First-principles data

HfTiSb (space group P4/nmm) was studied in PBEsol+DMFT, where its largest lasting moment of a d shell in the paramagnet equals 0.255 μB and its largest instantaneous moment of a d shell equals 1.678 μB. A Sn-on-In substitution (SnIn) in CdIn2GeAs4 (space group I-42m) was studied in r2SCAN+rVV10 with HSE06 band edges, where its transition level above valence band (+1/0) equals 0.46 eV and its transition level below conduction band (+1/0) equals 0.00 eV. Within DFT (r2SCAN), BeAl2O4 (space group Pnma) is found to have a mean Bader charge (Be) of 1.75 e, a mean Bader charge (Al) of 2.59 e and a mean Bader charge (O) of -1.73 e. Within r2SCAN+rVV10, the (111) Cs2HfI6 surface (space group Fm-3m) (CsI3 termination above Hf) is found to have a surface energy of 0.1 J/m². Within r2SCAN+rVV10, TlNpCl5 (space group C2/c) is found to have a hole mass (along a) of 4.2 m_e, a hole mass (along b) of 7.1 m_e and a hole mass (normal to the ab plane) of 9.8 m_e. W(N3)6 (space group P-3) was studied in BSE on r2SCAN, where its linear dichroism of the N K edge equals 4.27 Mb and its depth of the N K edge's first peak under the conduction band by the Bethe-Salpeter equation equals 2.6 eV. Within DFT (r2SCAN), Zr4ON (space group I41md) is found to have a nearest neighbours (Zr–N) of 2.24 Å and a nearest neighbours (Zr–O) of 2.24 Å. Within r2SCAN+U, A-site-ordered perovskite ErCu3Fe4O12 is found to have a mean phonon frequency (Er) of 78 cm-1, a mean phonon frequency (Cu) of 270 cm-1, a mean phonon frequency (Fe) of 255 cm-1 and a mean phonon frequency (O) of 443 cm-1. Within DFT (r2SCAN), C on O's site in amorphous Al3O3N (mean over sites, Fermi level at the valence band's top, against graphite and O2 molecules) (remark: the same calculation in HSE06 failed its lab check in oxides; a learned potential made the glass) is found to have a formation energy (charge +2) of 5.95 eV, a formation energy (charge +1) of 7.11 eV, a formation energy (charge 0) of 8.56 eV, a formation energy (charge -1) of 10.36 eV and a formation energy (charge -2) of 12.72 eV. Within DFT (r2SCAN), Ru2CoNiAl4 (space group P4mm) is found to have a density of states within about 0.2 eV of the Fermi level of 0.522 states/eV per atom. Within M06-2X, RbAu3Se2 (space group P-3m1) is found to have a calculated smallest direct gap of 5.098 eV. Within DFT (r2SCAN), the (010) Pr2Ni7P4 surface (space group Pmn21) (spin-unpolarized) is found to have a work function of 3.5 eV. Within DFT (r2SCAN), MgMnNi2C (space group P4/mmm) is found to have a net magnetic moment of 0.0 μB per atom. Mn3GaVSe8 (space group R3m) (-0.5% biaxial strain in the (0001) plane) was studied in DFT-PBEsol (remark: doubtful), where its density of states within about 0.4 eV of the Fermi level equals 0.454 states/eV per atom, its spin polarisation near the Fermi level equals -34.34 %, its largest spin moment on one atom equals 2.050 μB, its energy relative to the unstrained cell equals 0.403 meV/atom and its mean in-plane stress, positive in tension equals -0.737 GPa. Within r2SCANh, ZnSc2S4 (space group Fd-3m) is found to have a calculated least direct gap of 1.56 eV. As measured, it has a band gap of 2.07 eV (powder, diffuse reflectance). Within hybrid DFT (HSE06), the (001) surface of MnB (space group Cmcm) (13.2 Å film) is found to have a work function of 4.4 eV.